Formula & Space group & Case & Functional & Volume [Å³/atom] & experiment \\
\hline
SnPt2Se6 & R-3 & - & rev-vdW-DF2 & 23.1 & - \\
Ti5Te4 & I4/m & - & r²SCAN & 23.2 & volume 21.65 Å³/atom (diffraction) \\
In4NAs3 & P3m1 & at 3 GPa & PBEsol & 23.7 & - \\
PbClI & P3m1 & - & LDA & 33.6 & - \\
NaUO3 & Pm-3m & - & r²SCAN & 15.6 & NaUO3 (Pnma): volume 14.14 Å³/atom (diffraction) \\
Ti3InO & Cmcm & external pressure of 9 GPa & PET-MAD-S 1.6 (machine-learned potential) & 14.0 & - \\
SiO2 & C2/m & - & SevenNet-0 (machine-learned potential) & 19.3 & volume 18.43 Å³/atom (298 K, diffraction) \\
Ca3InO & Pm-3m & - & SevenNet-0 (machine-learned potential) & 23.1 & - \\